KAlH4P4O14 (P-1), at 300 K | r²SCAN+rVV10 | isochoric heat capacity Cv 2.10 MJ/(m³ K)
KNCO (R3m) | DFT-PBEsol (remark: without LO-TO splitting) | highest phonon wavenumber at q = 0 (without LO–TO splitting) 2232 1/cm
CsV4C4 (Cmmm) | DFT (r2SCAN) | heat of formation -0.27 eV/atom
La3Ga2Sn3 (Cmcm) | DFT (r2SCAN) | avg. Bader charge (La) 1.35 e | avg. Bader charge (Ga) -0.68 e | avg. Bader charge (Sn) -0.90 e
Y3SiSe2 (Immm) | DFT (r2SCAN) | calculated band-gap energy 0.00 eV
Zn3V2O8 (Cmce) | hybrid DFT (HSE06) | calculated widest band gap in the vicinity of the Fermi level 4.314 eV | calculated HOMO-LUMO gap 4.314 eV; vs experiment: band gap = 2.96 eV (powder, UV-vis absorption edge with integrating sphere)
KDyS2 (R-3m), at 600 K | r²SCAN+rVV10 | frequency ω at which the normalized cumulative κL of 100 nm grains reaches 50% 73 1/cm | frequency ω at which the normalized cumulative κL of 100 nm grains reaches 90% 133 1/cm
Ba3Nb2O5S2 (I4/mmm) | DFT (r2SCAN) | lightness (L*) 34 | CIELAB red-green coordinate a* -5 | b* -16 | C* (CIELAB color) 17
potassium aurate(III) (KAuO2) (Pmmm) | DFT (r2SCAN) | mean longitudinal optical phonon energy 38 meV
tetragonal perovskite strontium hafnium oxide, Li replacing Sr (Li_Sr), in the growth that favours it most | r²SCAN with HSE06 band edges (remark: The perfect crystal gains by a distortion that a defect or a carrier set off in another calculation, so it is probably unstable at 0 K, and these numbers are for the undistorted form) | ΔEf(q = +1) with the Fermi energy at the VBM 1.75 eV | ΔEf(q = 0) with the Fermi energy at the VBM 2.10 eV | ΔEf(q = -1) with the Fermi energy at the VBM 3.05 eV
InGa2O3N (C2/m) | hybrid DFT (HSE06) | volume per atom 11.6 Å³ per atom
RbAlPH (P6_3mc) | DFT (LDA) | heat of formation -0.54 eV/atom
diindium selenide (In2Se) (C2/m) | hybrid DFT (HSE06) | DOS near EF (about ±0.4 eV) 0.122 states/eV per atom
GeV2Br6 (C2/m) | r²SCAN+U+rVV10 | conduction-band mass along the layers 0.73 m₀ | electron density-of-states effective mass 1.1 m₀ | effective DOS Nc (T = 300 K) 2.9e+19 per cm³ | energy separation to the next conduction band of the same spin 0.26 eV | valence-band hole effective mass 3.6 m₀ | in-plane effective mass of holes 2.9 m₀
calcium orthostannate (101) with a zirconium nitride (100) overlayer | r²SCAN+rVV10 (remark: this method failed a lab check: work of separation) | interface separation energy 1.46 J/m2
Na3Sr2YbSb2As (Amm2) | r²SCAN+rVV10 | average atomic basin volume of sodium from Bader analysis 10.1 Å^3 | average atomic basin volume of strontium from Bader analysis 22.4 Å^3 | average atomic basin volume of ytterbium from Bader analysis 21.6 Å^3 | average atomic basin volume of antimony from Bader analysis 55.1 Å^3 | average atomic basin volume of arsenic from Bader analysis 51.5 Å^3
SrZnO2 (Pna21), electrons | r²SCAN + SOC | maximum PF/τ at 300 K 2.5 ×10¹⁰ W/(m K² s) | maximum PF/τ at 600 K 6.9 ×10¹⁰ W/(m K² s) | maximum PF/τ at 900 K 12 ×10¹⁰ W/(m K² s)
Sr2VO4 (P2_1/c), at 300 K | r²SCAN+U | isochoric heat capacity Cv 2.24 MJ/(m³ K)
Cd2Al2Se5 (P21) | r²SCAN+rVV10 | shortest Al–Se distance 2.37 angstrom | shortest Cd–Se distance 2.60 angstrom
amorphous HfSiO4, interstitial Cl, mean over sites | hybrid DFT (HSE06) (remark: this method failed its lab check; a learned potential made the glass) | effective Hubbard U in charge state 0 -0.64 eV
wolframite indium orthotantalate, +6.75% shear strain between [100] and [010] | DFT-PBEsol | lowest ω_opt(Γ) (< 0 if imaginary) 101.7 1/cm | average high-frequency dielectric constant 4.922 | n∞ (orientational average) 2.219
chalcopyrite InAlAs2 | DFT (r2SCAN) | one-dimensional root-mean-square displacement of aluminum at 0 K 5.2 pm | one-dimensional root-mean-square displacement of aluminum at 300 K 9.5 pm | one-dimensional root-mean-square displacement of arsenic at 0 K 4.1 pm | one-dimensional root-mean-square displacement of arsenic at 300 K 9.2 pm | one-dimensional root-mean-square displacement of indium at 0 K 4.1 pm | one-dimensional root-mean-square displacement of indium at 300 K 10.3 pm
SrP8N14 (Cmcm), at 600 K | DFT (r2SCAN) | median free path of the heat carriers 13 nm | thermal-conductivity-weighted median phonon group velocity 3.8 km/s | median relaxation time of heat-carrying phonons 2.9 ps
BaPt4B4 (001) surface (I4/m), 7.0 Å film | r²SCAN+SOC (remark: doubtful: the cells may differ in a second way, such as a distortion that only some of them made, so their differences needn't come from the stated change) | DOS near EF (about ±0.2 eV) 0.188 states/eV per atom